First-principles data

| Formula | Symmetry | Case | Theory | Result | lab value |
|---|---|---|---|---|---|
| SrCrFeP2 | I-4m2, tetragonal | - | r2SCAN | calculated density 4.58 g/cc | - |
| aluminum nitride (AlN) | - | N vacancy (V_N) | r2SCAN | trap level Et − Ev (3+/2+) 0.17 eV; trap level Et − Ev (2+/+) 0.42 eV; trap level Et − Ev (+/0) 3.60 eV; trap level Et − Ev (0/−) 4.28 eV; trap level Et − Ev (−/2−) 4.64 eV | - |
| Nb3CoC | Cmcm, orthorhombic | - | r2SCAN | electric field gradient Vzz at Co -6.46 ×10²¹ V/m²; EFG asymmetry parameter η at the Co site 0.78; Co quadrupolar coupling magnitude 65.6 MHz; maximum cobalt nuclear quadrupole resonance (NQR) frequency 13.1 MHz; electric field gradient Vzz at C -0.10 ×10²¹ V/m²; EFG asymmetry parameter η at the C site 0.25 | - |
| HfRh6Al5 | Cmmm, orthorhombic | - | r2SCAN | Drude plasma frequency 3.80 eV; root-mean-square Fermi velocity 5.07 ×10⁵ m/s; ρ0λ product 18.6 ×10⁻¹⁶ Ω m²; minimum plasma energy ħω_p 3.02 eV; ħω_p (max) 4.70 eV; resistivity × MFP along the best axis 10.9 ×10⁻¹⁶ Ω m² | - |
| SrY2O4 | Fd-3m | - | r2SCAN | C11 150 GPa; C12 99.6 GPa; C44 57.3 GPa | - |
| Ag2CdSiSe2S2 | C2, monoclinic | electron carriers | r2SCAN+SOC | S (300 K, doping 1e+18 cm⁻³) -273 uV/K; S (300 K, doping 1e+19 cm⁻³) -107 uV/K; S (300 K, doping 1e+20 cm⁻³) -29 uV/K | - |
| Hg4SiGe3Te4 | P3m1, trigonal | -1.5% biaxial strain in the (0001) plane | r2SCAN | average DOS within approximately ±0.4 eV of the Fermi level 0.200 states/eV per atom; average in-plane stress (tensile positive) -0.433 GPa | - |
| Ba5Nb4O15 | P-3m1 | (01-11) surface, ending in Ba over O, from the bulk band edges | HSE06 | surface IP 5.57 eV | - |
| Fe14GaAl | Cmmm, orthorhombic | - | r2SCAN | average atomic basin volume of iron from Bader analysis 12.2 Å³; average atomic basin volume of gallium from Bader analysis 13.2 Å³; average atomic basin volume of aluminum from Bader analysis 7.6 Å³ | - |
| Ge (110) covered by CoSi2 | - | - | r2SCAN with HSE06 band edges | n-type Schottky barrier height 0.59 eV; p-type Schottky barrier height 0.06 eV | - |
| wurtzite CdSe | P63mc | electrons | HSE06+SOC | S (600 K, doping 1e+18 cm⁻³) -310 uV/K; S (600 K, doping 1e+19 cm⁻³) -136 uV/K | - |
| LaNiSi | I4_1md, tetragonal | - | r2SCAN | phonon cut-off frequency ν_max 311 cm-1; arithmetic mean of the phonon frequencies 164 cm-1; first-moment Debye temperature 314 K; largest phonon DOS gap 42 cm-1; zero-point energy 30.4 meV/atom; cv at 298 K 0.311 J/g·K | Debye temperature 230 K (polycrystal, calorimetric, T³ term of the low-temperature heat capacity) |
| AcPt2Si2 | P4/nmm, tetragonal | - | r2SCAN | density of states at the Fermi level with spin-orbit coupling 0.50 per eV per atom | - |
| BaCaMgAs2 | Cmc2_1, orthorhombic | - | HSE06 | computed minimum direct band gap 1.47 eV; computed electronic band gap Eg with SOC included 1.18 eV | - |
| ZrPt5Ag2 | I4/mmm, tetragonal | - | MACE-MPA-0 (machine-learned potential) | formation energy per atom -0.50 eV/atom | - |
| Mg3ZnSe4 | P-43m, cubic | substitutional Fe impurity at the Mg site (Fe_Mg) | r2SCAN+rVV10 with HSE06 band edges | emission linewidth at 300 K for electron capture by the +1 charge state 0.31 eV | - |